[revPBE] TaP (#43): computed band gap = 0.0 eV; vs expt.: TaP (I41md): band gap 0 eV (metallic, no gap)